Simulation summary

* SrVO3 (space group P21/m): r2SCAN+U shifted to the HSE06 gap n∞ 1.91, high-frequency relative permittivity 3.65, refractive index n (λ = 589 nm) 1.97, birefringence in the long-wavelength limit 0.200, refractive-index anisotropy at 589 nm 0.237, optical absorption edge at 1 μm⁻¹ (direct transitions only) 2.66 eV
* V2O3F3 (space group Cm): r2SCAN+U+rVV10 Néel transition temperature 5.9 K, T_ord (mean field) 8.5 K, asymptotic Curie temperature 5.9 K, magnon energy bandwidth 8.2 meV, maximum magnon velocity 0.98 km/s, smallest spin wave velocity 0.44 km/s
* Fe-Rh-Al compound Fe2Rh3Al (space group Cmmm): DFT-r2SCAN Fe atomic magnetic moment μ(Fe) 3.40 Bohr magnetons, Al atomic magnetic moment μ(Al) -0.04 Bohr magnetons
* AgCrTiSe4 (silver chromium titanium selenide) (space group Ima2): DFT-r2SCAN formation energy per atom -0.9 eV per atom
* rock-salt lead telluride (space group Fm-3m), Te_{Pb}: r2SCAN+rVV10 with HSE06 band edges (remark: further charges may be stable) zero-phonon line energy E_ZPL for capture of a hole by the defect with charge 0 0.59 eV, relaxation energy E_rel (hole capture, initial charge 0) 0.41 eV, average phonon energy ⟨ħω⟩ for hole trapping at a defect of charge 0 6 meV, lower limit of the Huang-Rhys parameter for hole capture at q = 0 68.7, classical energy barrier for hole capture by multiphonon emission at charge 0 0.02 eV
* SrLaGe4 (space group I-4m2): DFT-r2SCAN reflectivity for light of wavelength 450 nm 46 %, reflectivity for light of wavelength 550 nm 48 %, reflectivity for light of wavelength 633 nm 52 %, reflectivity for light of wavelength 650 nm 52 %
* MoRh0.767Ir0.233 (space group Pmma), random alloy: DFT-r2SCAN mixing energy -2.6 meV atom⁻¹, mixing enthalpy interaction parameter -0.029 eV per shared site, density 12.55 g cm⁻³, departure of the cell volume from Vegard's law (positive if larger) 0.0 %
* Li3Mn(IO3)6 (space group P-1): DFT-r2SCAN bulk elastic modulus 32 GPa
* Sc4SbTe2Se (space group P2/m): DFT-r2SCAN real part of the relative permittivity at 633 nm 3.4, imaginary dielectric function ε2(633 nm) 7.2
* Sr-In-Sn compound Sr4In5Sn6 (space group Cmc21): DFT-r2SCAN total DOS at the Fermi energy calculated with SOC 0.27 per eV per atom
* AlF3 (space group Cmmm): r2SCAN shifted to the HSE06 gap refractive index at 589 nm for light polarized along a 1.33, real part of the refractive index for E ∥ b at 589 nm 1.34, c-axis refractive index at 589 nm 1.33; vs observed: AlF3 (D0_14 type, R32): refractive index = 1.377 (at 589 nm, along c); AlF3 (R-3c): refractive index = 1.376 (at 589 nm, in the basal plane)
* Sr3Ni2Cu2Sb4 (strontium nickel copper antimonide) (space group P-3m1): r2SCAN+rVV10 density 6.11 g cm⁻³
* V2O3(SeO4)2 (space group C2/c), O vacancy, site 8f at 0.15 0.12 0.91, in equilibrium with the phases into which the crystal would decompose: r2SCAN with HSE06 band edges (remark: further charges may be stable) defect formation energy ΔHD,q (q = +2, EF = EV) -2.95 eV, defect formation energy ΔHD,q (q = 0, EF = EV) 1.04 eV
* Y2AsO (space group Pmmn): DFT-r2SCAN volume 21 Å3/atom
* perovskite sodium iron trifluoride: DFT-HSE06 highest Fe on-site moment magnitude within atom-centered spheres 3.44 Bohr magnetons; vs observed: ordered moment = 4.246 μB (for Fe, 2 K, neutron powder diffraction)
* K2PdC2 (potassium palladium carbide) (space group P-3m1): DFT-r2SCAN (remark: without LO-TO splitting) top zone-centre optical mode 1869 1/cm; vs observed: highest zone-centre phonon = 1850 cm⁻¹ (powder, Raman)
* TiP2S6 (space group Fdd2), T/K = 600: DFT-r2SCAN κph ∥ a 0.71 W/m-K, lattice thermal conductivity along [010] 1.5 W/m-K, lattice part of the thermal conductivity along c 1.7 W/m-K
* Pd-Cu-Ga compound PdCu3Ga3 (space group P63/m): DFT-r2SCAN ħω_p (intraband, unscreened) 6.47 eV, lowest of the three principal unscreened plasma energies 5.80 eV, lowest bulk plasmon energy 15.35 eV, localized surface plasmon resonance quality factor −ε1/ε2 at 633 nm 0.15, solar absorptance at zero transmittance 32 %, daylight transmittance of a 10 nm film 22 %
* SrBi3 (space group Pm-3m): r2SCAN+rVV10 bulk elastic modulus 48 GPa
* Nb-V-Mo compound NbV6Mo (space group Amm2): DFT-r2SCAN average Nb Bader charge -0.09 e, average V Bader charge 0.19 e, average Mo Bader charge -1.06 e
* Ti-Nb-Mo compound Ti2NbMo (space group C2/m): DFT-r2SCAN DOS(EF) 1.26 per eV per atom
* Eu3Al2P4 (europium aluminum phosphide) (space group C2/c): DFT-r2SCAN magnetic moment per atom 2.3 μB per atom
* As2O3 (space group P21), (001) surface, ending in As over O, AsO and O, from the bulk band edges: DFT-HSE06 CBM depth below vacuum 2.2 eV
* Hf-Co-Ag compound HfCo4Ag (space group F-43m): DFT-r2SCAN imaginary part of the dielectric constant due to interband transitions at 3 eV 14, imaginary part of the dielectric constant due to interband transitions at 5 eV 8.8
* Na2BiSbSe4 (space group I-4m2): r2SCAN+rVV10 n(Se 4p) per atom summed over filled states 4.8, mean energy of the filled selenium 4p states measured from the valence band edge -2.44 eV
* La-Pt compound La7Pt3 (space group P63mc): DFT-r2SCAN ρλ along the worst axis 40.0 ×10⁻¹⁶ Ω m²
* Ca2LuReO6 (calcium lutetium rhenium oxide) (space group P21/c): DFT-r2SCAN formation energy per atom -2.9 eV per atom
* lead titanate (space group Cmc21), temperature: 300: DFT-r2SCAN lattice thermal conductivity κL in the c direction at 300 K from the phonon BTE with the r2SCAN functional 6.01 W/m-K; vs observed: PbTiO3 (P4mm): thermal conductivity = 2 W/(m K) (single crystal)
* AlSiAsS (space group P3m1): r2SCAN+rVV10 basal-plane hole effective mass 2.8 m₀, mh* (∥ c) 0.21 m₀
* C6H3N3O2S (space group P21/c): r2SCAN+rVV10 energy above the ground-state hull 465 meV atom⁻¹, E_coh per atom 5.05 eV per atom, density 1.86 g cm⁻³
* Pd5Pt6Cu (space group Immm): DFT-r2SCAN Pd 4d projected DOS at the Fermi level (states/eV per Pd atom) 1.51, Pt 5d projected DOS at the Fermi level (states/eV per Pt atom) 1.74, Cu 3d projected DOS at the Fermi level (states/eV per Cu atom) 0.42
* SrMnGe (space group P4/nmm): r2SCAN with spin–orbit coupling anisotropy constant K 0.37 MJ/m³, magnetic anisotropy energy (MAE) 0.16 meV per magnetic atom